Calculated properties

- andalusite (Al2SiO5), Bi atom occupying a Si lattice site (Bi_Si), 1 out of 4: HSE06 hybrid DFT cell parameter a 7.862 Å, cell parameter along the b axis 8.023 Å, c 5.702 Å, average distance from the dopant site to its 4 nearest neighbors 2.008 Å, lattice volume change on a per-atom basis 5.226 %
- Tl2TeI6 (P2_1/c, No. 14): HSE06 hybrid DFT cell parameter a 7.955 Å, cell parameter along the b axis 8.769 Å, c 13.739 Å, interaxial angle β 124.63 °; vs observed: a = 7.765, b = 8.174, c = 13.756 Å (X-ray powder diffraction, on the paper's own axes)
- BaPdGe3 (I4mm): r2SCAN meta-GGA cell parameter a 4.581 Å, c 10.39 Å, calculated density 7.034 g/cm³, average nearest-neighbor distance ⟨dNN⟩ 2.728 Å, shortest interatomic distance d_min 2.540 Å; vs observed: a = 4.551 Å (single crystal, single-crystal X-ray diffraction)
- GeBi2S2Te2 (Imm2, No. 44), under an applied pressure of 4 GPa: r2SCAN meta-GGA cell parameter a 5.626 Å, cell parameter along the b axis 5.993 Å, c 11.53 Å, calculated density 6.918 g/cm³, average nearest-neighbor distance ⟨dNN⟩ 2.646 Å, smallest first-neighbour distance of tellurium 2.840 Å
- NaBH4 (P4_2/nmc, No. 137): r2SCAN0 cell parameter a 4.287 Å, c 5.782 Å; vs observed: a = 4.354, c = 5.907 Å (tetragonal, 78 K, body-centred cell, X-ray diffraction)
- Al6PAs5 (C2): HSE06 hybrid DFT cell parameter a 12.63 Å, cell parameter along the b axis 5.646 Å, c 7.987 Å
- NbRh2Hg (I4/mmm, No. 139), (001) in-plane biaxial strain of +1%: r2SCAN meta-GGA cell parameter a 4.187 Å, c 7.325 Å, calculated density 12.91 g/cm³, average nearest-neighbor distance ⟨dNN⟩ 2.782 Å, smallest first-neighbour distance of niobium 2.782 Å, longest center-to-vertex distance in the Nb coordination polyhedron 2.961 Å
- Pb4SSe2Te (P2/m, No. 10), (001) in-plane biaxial strain of -1.6%: r2SCAN meta-GGA cell parameter a 7.499 Å, cell parameter along the b axis 4.331 Å, c 7.724 Å, calculated density 8.022 g/cm³, average nearest-neighbor distance ⟨dNN⟩ 3.064 Å, smallest first-neighbour distance of sulfur 3.055 Å
- Cs2HfF6 (P-3m1, No. 164): revPBE cell parameter a 6.677 Å, c 5.458 Å; vs observed: a = 6.39, c = 5 Å (diffraction)
- Ti4In2C (I4_1/amd, No. 141): r2SCAN meta-GGA cell parameter a 4.202 Å, c 25.83 Å
- BaCa3Rh6Cu2 (R3m, No. 160), under uniaxial strain of -2.4% in the [0001] direction: r2SCAN meta-GGA cell parameter a 5.437 Å, c 24.92 Å, calculated density 7.827 g/cm³, average nearest-neighbor distance ⟨dNN⟩ 2.724 Å, smallest first-neighbour distance of rhodium 2.564 Å, longest center-to-vertex distance in the Rh coordination polyhedron 3.164 Å
- CaLaPdZn2 (Imm2, No. 44), (100) in-plane biaxial strain of -1.2%: r2SCAN meta-GGA cell parameter a 4.783 Å, cell parameter along the b axis 4.952 Å, c 9.329 Å, calculated density 6.255 g/cm³, average nearest-neighbor distance ⟨dNN⟩ 2.740 Å, smallest first-neighbour distance of lanthanum 3.005 Å
- SrAuAs (P-6m2, No. 187), (0001) in-plane biaxial strain of +0.8%: r2SCAN meta-GGA cell parameter a 4.516 Å, c 12.81 Å, calculated density 7.914 g/cm³, average nearest-neighbor distance ⟨dNN⟩ 2.854 Å, smallest first-neighbour distance of strontium 3.341 Å, longest center-to-vertex distance in the Sr coordination polyhedron 3.408 Å
- BaLaCuO4 (I4mm, No. 107), (001) in-plane biaxial strain of +1%: r2SCAN meta-GGA cell parameter a 3.949 Å, c 12.68 Å, calculated density 6.784 g/cm³, average nearest-neighbor distance ⟨dNN⟩ 2.153 Å, smallest first-neighbour distance of copper 1.977 Å, out-of-plane strain normal to (001) -1.234 %
- TaNbC2 (P-6m2, No. 187): r2SCAN meta-GGA cell parameter a 3.700 Å, c 4.421 Å, calculated density 9.438 g/cm³, average nearest-neighbor distance ⟨dNN⟩ 2.136 Å
- FePtPdNi (I-4m2, No. 119): DFT (PBEsol) cell parameter a 3.797 Å, c 7.222 Å, calculated density 13.27 g/cm³, average nearest-neighbor distance ⟨dNN⟩ 2.620 Å, shortest interatomic distance d_min 2.620 Å
- CdSnS2 (C2/m, No. 12), (001) in-plane biaxial strain of +1.2%: r2SCAN meta-GGA cell parameter a 13.34 Å, cell parameter along the b axis 4.040 Å, c 6.849 Å, calculated density 5.390 g/cm³, average nearest-neighbor distance ⟨dNN⟩ 2.768 Å, smallest first-neighbour distance of tin 2.800 Å
- HgZn4S5 (I-4), -0.8% biaxial strain in the (001) plane: r2SCAN meta-GGA cell parameter a 8.601 Å, c 5.555 Å, calculated density 5.030 g/cm³, average nearest-neighbor distance ⟨dNN⟩ 2.352 Å, smallest first-neighbour distance of zinc 2.329 Å, longest center-to-vertex distance in the Zn coordination polyhedron 2.341 Å
- Sn2GeSiO8 (Cmmm): r2SCAN meta-GGA cell parameter a 6.346 Å, cell parameter along the b axis 6.480 Å, c 6.004 Å, calculated density 6.269 g/cm³, average nearest-neighbor distance ⟨dNN⟩ 1.860 Å
- HfTiN2 (R3m): r2SCAN meta-GGA cell parameter a 3.354 Å, c 16.40 Å
- zinc blende AlP, (111) in-plane biaxial strain of -1.6%: r2SCAN meta-GGA cell parameter a 5.430 Å, calculated density 2.406 g/cm³, average nearest-neighbor distance ⟨dNN⟩ 2.346 Å, smallest first-neighbour distance of phosphorus 2.346 Å, longest center-to-vertex distance in the P coordination polyhedron 2.366 Å, out-of-plane strain normal to (111) 0.834 %; vs observed: unstrained AlP (cubic, F-43m): density = 2.4 g/cm³ (300 K); unstrained AlP (sphalerite, F-43m): a = 5.451 Å (298 K)
- SnSi4C5 (P3m1, No. 156): r2SCAN meta-GGA cell parameter a 3.176 Å, c 13.07 Å
- W2VS3Se3 (Cm), -1.5% biaxial strain in the (100) plane: r2SCAN+D3(BJ) cell parameter a 15.59 Å, cell parameter along the b axis 3.194 Å, c 7.238 Å, calculated density 7.460 g/cm³, average nearest-neighbor distance ⟨dNN⟩ 2.410 Å, smallest first-neighbour distance of tungsten 2.381 Å
- In3Ga3Al2P8 (Pmm2, No. 25), S atom occupying a P lattice site (S_P) (next to 1 Al, 1 Ga and 2 In), 1 out of 16: r2SCAN meta-GGA cell parameter a 3.963 Å, cell parameter along the b axis 8.034 Å, c 11.24 Å, average distance from the dopant site to its 4 nearest neighbors 2.533 Å, lattice volume change on a per-atom basis 0.393 %
- orthorhombic NiGe (Pnma): r2SCAN meta-GGA cell parameter a 5.326 Å, cell parameter along the b axis 3.433 Å, c 5.807 Å, calculated density 8.213 g/cm³, average nearest-neighbor distance ⟨dNN⟩ 2.324 Å, shortest interatomic distance d_min 2.324 Å; vs observed: a = 5.381, b = 3.428, c = 5.811 Å (on the paper's own axes)
- Cs3Sb2Br9 (P-3m1): r2SCAN+rVV10 cell parameter a 7.829 Å, c 9.668 Å; vs observed: a = 7.902, c = 9.712 Å (layered vacancy-ordered perovskite, 300 K, powder XRD)
- Mn (Fm-3m, No. 225): r2SCAN meta-GGA cell parameter a 3.472 Å, calculated density 8.720 g/cm³, average nearest-neighbor distance ⟨dNN⟩ 2.455 Å, average bond length from Mn to its 12 closest atoms 2.455 Å; vs observed: Mn (bcc): density = 7.44 g/cm³ (293 K)
- rock salt CaS (Fm-3m, No. 225): PBE+D3 cell parameter a 5.634 Å; vs observed: a = 5.69 Å (cubic)
- SrCrO4 (P21/c): DFT (PBEsol) cell parameter a 6.679 Å, cell parameter along the b axis 7.363 Å, c 8.537 Å, interaxial angle β 126.32 °; vs observed: a = 7.065, b = 7.376, c = 6.741 Å (monazite-type, P21/n setting, powder XRD, on the paper's own axes)
- ScNbCo4 (F-43m): r2SCAN meta-GGA cell parameter a 6.717 Å, calculated density 8.187 g/cm³, average nearest-neighbor distance ⟨dNN⟩ 2.503 Å
- MnAu8Cu2 (C2/m), +0.75% biaxial strain in the (100) plane: DFT (PBEsol) cell parameter a 14.06 Å, cell parameter along the b axis 4.067 Å, c 6.431 Å, calculated density 16.75 g/cm³, average nearest-neighbor distance ⟨dNN⟩ 2.705 Å, smallest first-neighbour distance of gold 2.673 Å
- LaAuInGa2, (100) surface slab, ~9 Å thick ({100} of the parent tetragonal lattice): DFT (PBEsol) cell parameter a 4.463 Å, cell parameter along the b axis 11.14 Å, average nearest-neighbor distance ⟨dNN⟩ 2.732 Å, height difference Δz between the highest and lowest atoms 7.155 Å